Simulation summary

When CdMoSeO6 (space group P21212) is calculated with DD-r2SCANH with spin-orbit coupling, the DD-r2SCANH minimum direct gap minus fundamental gap is 0.12 eV.

When Y4RhGa3 (space group Pmm2) is calculated with r²SCAN, the 4d-projected local density of states at the Fermi level per eV per yttrium atom is 1.03, the 4d-projected local density of states at the Fermi level per eV per rhodium atom is 0.45, the 4s-projected local density of states at the Fermi level per eV per gallium atom is 0.019 and the 4p-projected local density of states at the Fermi level per eV per gallium atom is 0.54.

We ran HSE06 on N vacancy in NaLiB2N2H10 (space group P-1) (site 2i at 0.11 0.76 0.14) and found that its (1-/1+) charge transition level above the VBM is 3.55 eV and its (1-/1+) charge transition level below the CBM is 2.02 eV.

When CsNiPu2Se4 (space group Cmcm) is calculated with r2SCAN+rVV10, the EFG tensor eigenvalue V$_{zz}$ for Cs is 4.47 ×10²¹ V/m², the EFG asymmetry parameter η at the Cs site is 0.91, the abs(C$_Q$) for Cs is 0.371 MHz, the maximum cesium nuclear quadrupole resonance (NQR) frequency is 0.072 MHz, the EFG tensor eigenvalue V$_{zz}$ for Ni is 8.79 ×10²¹ V/m² and the EFG asymmetry parameter η at the Ni site is 0.89.

When Zr$_3$Co$_2$Ga$_4$ (space group C2/m, #12) is calculated with r²SCAN, the zirconium 4d occupation number per atom is 3.1, the Zr 4d-band center vs. E$_F$ (occupied states) is -1.94 eV, the cobalt 3d occupation number per atom is 7.8, the Co 3d-band center vs. E$_F$ (occupied states) is -2.18 eV, the gallium 4s occupation number per atom is 1.1 and the Ga 4s-band center vs. E$_F$ (occupied states) is -6.86 eV.

We ran r²SCAN on LaIrC2 (space group P41) and found that its mass density is 9.68 g/cm3, its energy relative to competing phases is 12 meV per atom, its cohesive energy is 6.99 eV atom⁻¹ and its DOS at E$_F$ is 0.15 per eV per atom.

We ran LDA on the point defect P$_{O}$ (next to 2 Pb) in potassium plumbate (K$_2$PbO$_3$) (space group Cmc2$_1$, #36) (1/18 substitution) and found that its net spin magnetic moment per cell is 1 Bohr magnetons and its largest atomic spin magnetic moment is 0.680 Bohr magnetons.

We ran r²SCAN on Mg6IrAg2 (space group P-3m1) and found that its EFG tensor eigenvalue V$_{zz}$ for Ag is -1.54 ×10²¹ V/m² and its EFG asymmetry parameter η at the Ag site is 0.00.

We ran r2SCAN+rVV10 on CaMg$_5$Cl$_{12}$ (space group C2/m, #12) and found that its CBM effective mass is 0.41 m_0.

We ran r²SCAN on MgGe(BO$_3$)$_2$ (space group R$\bar{3}$, #148) and found that its electronic contribution to the dielectric constant is 3.16, its ε$_{ion}$ is 5.07, its refraction index is 1.78, its birefringence is 0.124, its normal-incidence reflectivity from ε$_∞$ is 0.078 and its electronic polarizability is 8.68 Å³ per formula unit.

We ran r²SCAN on Rh3Zn (space group Cmmm) and found that its bare intraband plasma frequency ħω_p is 7.02 eV, its lowest of the three principal unscreened plasma energies is 6.31 eV, its lowest plasmon energy is 22.14 eV, its localised surface plasmon Q factor (−ε$_1$/ε$_2$) for 633 nm light is 1.1, its solar absorptivity of the opaque material is 22 % and its daylight transmittance of a 10 nm film is 19 %.

We ran r2SCAN+rVV10 on Sr2Pt2Sb (space group Immm) and found that its average volume per atom is 24.5 Å^3/atom.

We ran r²SCAN on LaPt$_3$Ge (space group I4mm, #107) and found that its mean imaginary dielectric constant ε₂ due to interband transitions at wavelengths of 800 to 2500 nm is 37.

We ran r2SCAN+rVV10 with dielectric-dependent hybrid r2SCAN band edges on γ-AgI (110) on tetragonal HgCdTe$_2$ (112) [zincblende (110)], coincidence cell 3 (remark: not checked against measurements) and found that its VBO (AgI − HgCdTe$_2$) is -0.75 eV and its CBO (AgI − HgCdTe$_2$) is 1.71 eV.

We ran r²SCAN on Mn$_2$Rh$_3$Ir$_2$ (space group C2/m, #12) and found that its EFG tensor eigenvalue V$_{zz}$ for Mn is -1.00 ×10²¹ V/m², its EFG asymmetry parameter η at the Mn site is 0.81, its abs(C$_Q$) for Mn is 8.01 MHz and its maximum manganese nuclear quadrupole resonance (NQR) frequency is 2.18 MHz.

When Sc$_6$Ag$_5$Sn (space group Immm, #71) is calculated with r²SCAN, the ω$_p$ is 3.56 eV, the √⟨v_F²⟩ is 3.75 ×10⁵ m/s, the product of electrical resistivity ρ and carrier mean free path λ is 15.4 ×10⁻¹⁶ Ω m², the lowest free-carrier plasma energy is 2.90 eV, the largest intraband plasma frequency is 3.95 eV and the ρ$_{0λ}$ along the best axis is 13.0 ×10⁻¹⁶ Ω m².

We ran r²SCAN on YCuC (space group P4$_2$/mmc, #131) and found that its average volume per atom is 15.8 Å^3/atom.

When Zn$_2$TeSe (space group I$\bar{4}$2d, #122) is calculated with PBEsol, the CBM effective mass is 0.09 m_0.

When Au$_2$ZnAl$_6$ (space group Immm, #71) is calculated with r²SCAN, the shortest Zn–Al bond length is 2.57 angstrom and the shortest Au–Al bond length is 2.59 angstrom.

When Sr$_3$ScBi$_3$ (space group C2/m, #12) is calculated with r2SCAN+rVV10 shifted to the HSE06 gap, the calculated blueshift of the absorption onset from the bandgap is 0.60 eV, the E$_{onset}$ (direct absorption, α = 10/μm) is 1.96 eV, the α$_{dir}$(589 nm) is 17 per μm and the η$_{max}$ of an ideal 0.5 μm thick solar cell (direct transitions only) is 17.2 %.

We ran PET-MAD-S 1.6 (machine-learned potential) on ZrNb3C2P2 (space group P3m1) (remark: without LO-TO splitting) and found that its highest-frequency Γ mode without LO–TO splitting is 545 cm-1.

In experiments on FeSi4P4 (P1), the smallest direct gap is 1.29 eV (powder, diffuse reflectance). When FeSi$_4$P$_4$ (space group P1, #1) is calculated with r²SCAN, the calculated minimum vertical gap between the valence and conduction bands is 1.50 eV.

We ran WC on TaNbAsBi (space group Pc, #7) and found that its calculated bandgap energy is 0.00 eV.

When Rh2Cd3 (space group P-3m1) is calculated with PBEsol (remark: without LO-TO splitting), the highest-frequency Γ mode without LO–TO splitting is 217 cm-1.